Calculated properties

Calculations on ZrPtS4 (P2/m, #10) with MACE-MPA-0+D3(BJ) (machine-learned potential) yield a V/N of 20.3 Å³ per atom.
With r²SCAN, we obtain for PdVO4 (I41md) a V/N of 10.2 Å³ per atom.
With r²SCAN, we obtain for titanium(II) sulfide (TiS) (Pnma, #62) a V/N of 15.2 Å³ per atom. As measured, TiS (R-3m) has a volume of 14.86 Å³/atom (diffraction).
Calculations on a chemically disordered alloy of LaRh1−xPtx (x = 0.5) (Cmcm, #63) with r²SCAN yield a V/N of 24.5 Å³ per atom.
With r²SCAN, we obtain for Fr2AgBiF6 (Fm-3m) a V/N of 20.9 Å³ per atom.
With HISS, we obtain for Li3Cl2At (Imm2, #44) a V/N of 24.7 Å³ per atom.
Calculations on FrKTe2 (P-62m, #189) with r²SCAN+rVV10 yield a V/N of 49.9 Å³ per atom.
Calculations on a random alloy of Sc0.969Al0.031N (Fm-3m) with r²SCAN yield a V/N of 11.3 Å³ per atom.
With r²SCAN+rVV10, we obtain for Cm6IrCl11 (C2/m, #12) a V/N of 25.5 Å³ per atom.
With SCAN+rVV10, we obtain for VNi2Zn (P4/mmm, #123) a V/N of 11.4 Å³ per atom.
With rVV10, we obtain for Ge2S3Te (P3m1) a V/N of 22.8 Å³ per atom.
Calculations on Mn2AgAl (P4/mmm) with r²SCAN yield a V/N of 15.4 Å³ per atom.